1. Ni2SiO4 (space group Fd-3m): LAK isotropic shear modulus 103 GPa, isotropic Young's modulus 265 GPa, isotropic Poisson's ratio 0.293, elastic constant C11 343 GPa, elastic constant C12 148 GPa, elastic constant C13 148 GPa [experiment: shear modulus = 106 GPa (spinel, single crystal, 298 K), C11 = 366 GPa (single crystal, 293 K, Brillouin spectroscopy), C12 = 155 GPa (spinel, single crystal, 298 K); Ni2SiO4 (olivine, Pnma): Poisson's ratio = 0.29 (single crystal, 298 K, Hill average of single-crystal constants, Brillouin scattering)]
2. Al₂Be₃Si₆O₁₈ (space group P6/mcc): DFT (PBE) isotropic shear modulus 72.2 GPa, isotropic Young's modulus 190 GPa, isotropic Poisson's ratio 0.313, elastic constant C11 285 GPa, elastic constant C12 121 GPa, elastic constant C13 112 GPa [experiment: shear modulus = 79.2 GPa (beryl, single crystal, 298 K), Poisson's ratio = 0.309 (beryl, single crystal, 298 K, sample of density 2.698 g/cm3, Hill average from single-crystal elastic constants, ultrasonic pulse), C11 = 278.1 GPa (beryl, single crystal, 298 K), C12 = 128.9 GPa (hexagonal, single crystal, 298 K), C13 = 114.5 GPa (beryl, single crystal, 298 K)]
3. BaMnF4 (space group Cmc21): optB88-vdW isotropic shear modulus 21.3 GPa, isotropic Young's modulus 56.6 GPa, isotropic Poisson's ratio 0.329, elastic constant C11 135 GPa, elastic constant C12 42.4 GPa, elastic constant C13 58.8 GPa
4. perovskite MgKF₃: r²SCAN+rVV10 isotropic shear modulus 53.6 GPa, isotropic Young's modulus 132 GPa, isotropic Poisson's ratio 0.230, elastic constant C11 157 GPa, elastic constant C12 43.4 GPa, elastic constant C13 43.4 GPa [experiment: shear modulus = 48.86 GPa (perovskite, single crystal, 298 K, Hill average of single-crystal constants, ultrasonic pulse), Poisson's ratio = 0.234 (perovskite, single crystal, 298 K, Hill average of single-crystal constants, ultrasonic pulse), C11 = 138.5 GPa (298 K, ultrasonic pulse superposition), C12 = 44.1 GPa (298 K, ultrasonic pulse superposition)]